| Compound | Space group | System | Method | Volume [Å³ per atom] | measured |
|---|---|---|---|---|---|
| InGa₄AlP₆ | No. 25 | ε_[001] = +2%, uniaxial | PET-MAD-S 1.6 (machine-learned potential) | 21.3 | - |
| Mg₂LiInS₄ | No. 121 | - | MACE-MPA-0 (machine-learned potential) | 23.2 | - |
| VRh | No. 221 | - | BLYP | 14.9 | VRh (P4/mmm): volume = 13.58 Å³/atom (diffraction) |
| ordered Cs₀.₂₅K₀.₂₅Rb₀.₅MgP | No. 107 | biaxially strained by -1% in the (100) plane | DFT (r2SCAN) | 26.6 | - |